Simulation summary

## MgBi2Ba3O9 in P-3m1
DFT-r2SCAN results
remark: has imaginary modes; without LO-TO splitting
highest phonon wavenumber at q = 0 (without LO–TO splitting): 676 cm-1

## Ru2AlLaO6 in R3
SevenNet-0 (machine-learned potential) results
remark: without LO-TO splitting
highest phonon wavenumber at q = 0 (without LO–TO splitting): 608 cm-1

## copper tantalum selenide in I-42m
r2SCAN+rVV10 results
remark: without LO-TO splitting
highest phonon wavenumber at q = 0 (without LO–TO splitting): 265 cm-1

## MoSiGe in P3212, +0.75% (0001) biaxial strain
DFT-HSE06 results
remark: without LO-TO splitting
highest phonon wavenumber at q = 0 (without LO–TO splitting): 370 cm-1

## NiSbO2 in C2221
MACE-MPA-0 (machine-learned potential) results
remark: doubtful: it relaxed to a cell whose proportions differ from the given one's by over 8%; without LO-TO splitting
highest phonon wavenumber at q = 0 (without LO–TO splitting): 520 cm-1

## silver gallium diselenide in R-3m
DFT-r2SCAN results
remark: without LO-TO splitting
highest phonon wavenumber at q = 0 (without LO–TO splitting): 209 cm-1
lab value: AgGaSe2 (I-42d): highest zone-centre phonon 252 cm⁻¹ (by infrared spectroscopy)

## SbNS2F6 in C2/m, external pressure of 3 GPa
PET-OMat-S+D3(BJ) (machine-learned potential) results
remark: without LO-TO splitting
highest phonon wavenumber at q = 0 (without LO–TO splitting): 1527 cm-1

## CuPd2Sc in P4/mmm
PET-OMAD-S (machine-learned potential) results
remark: without LO-TO splitting
highest phonon wavenumber at q = 0 (without LO–TO splitting): 233 cm-1

## Pb4SnS3Se2 in I4mm
DFT-r2SCAN results
remark: without LO-TO splitting
highest phonon wavenumber at q = 0 (without LO–TO splitting): 221 cm-1

## KTaF6 in Fm-3m
PET-MAD-S 1.6+D3(BJ) (machine-learned potential) results
remark: without LO-TO splitting
highest phonon wavenumber at q = 0 (without LO–TO splitting): 687 cm-1

## IrNiBa2O6 in Fm-3m
r2SCAN+U results
remark: without LO-TO splitting
highest phonon wavenumber at q = 0 (without LO–TO splitting): 730 cm-1

## NiV2Si2 in Immm
DFT-PBEsol results
remark: without LO-TO splitting
highest phonon wavenumber at q = 0 (without LO–TO splitting): 548 cm-1

## Ge4Te3Se in P2/c
r2SCAN+rVV10 results
remark: has imaginary modes; without LO-TO splitting
highest phonon wavenumber at q = 0 (without LO–TO splitting): 190 cm-1

## Sc2InN3 in Immm, -0.8% biaxial strain in the (010) plane
DFT-PBEsol results
remark: without LO-TO splitting
highest phonon wavenumber at q = 0 (without LO–TO splitting): 565 cm-1

## hcp elemental silver, [11-20], [0001] shear strain component = +1.5%
EAM (force field) results
remark: without LO-TO splitting
highest phonon wavenumber at q = 0 (without LO–TO splitting): 172 cm-1

## Mg3Se2S in Cc
r2SCAN+rVV10 results
remark: without LO-TO splitting
highest phonon wavenumber at q = 0 (without LO–TO splitting): 336 cm-1

## Pd3ZnY2 in R-3m
DFT-r2SCAN results
remark: without LO-TO splitting
highest phonon wavenumber at q = 0 (without LO–TO splitting): 250 cm-1

## Ga4N2PAs in I-42m
HISS results
remark: without LO-TO splitting
highest phonon wavenumber at q = 0 (without LO–TO splitting): 548 cm-1

## LaAgAs in P63/mmc
HISS results
remark: without LO-TO splitting
highest phonon wavenumber at q = 0 (without LO–TO splitting): 209 cm-1

## LaTaP2O12S in Cc
DFT-r2SCAN results
remark: without LO-TO splitting
highest phonon wavenumber at q = 0 (without LO–TO splitting): 1311 cm-1

## In2CuAg2 in I4mm
DFT-PBEsol results
remark: without LO-TO splitting
highest phonon wavenumber at q = 0 (without LO–TO splitting): 155 cm-1

## D0a Ni3Nb
DFT-r2SCAN results
remark: without LO-TO splitting
highest phonon wavenumber at q = 0 (without LO–TO splitting): 268 cm-1

## NiPd2PtGe4 in Pm
SOGGA results
remark: without LO-TO splitting
highest phonon wavenumber at q = 0 (without LO–TO splitting): 267 cm-1

## Ca2LaTaO6 in R-3
DFT-PBEsol results
remark: without LO-TO splitting
highest phonon wavenumber at q = 0 (without LO–TO splitting): 752 cm-1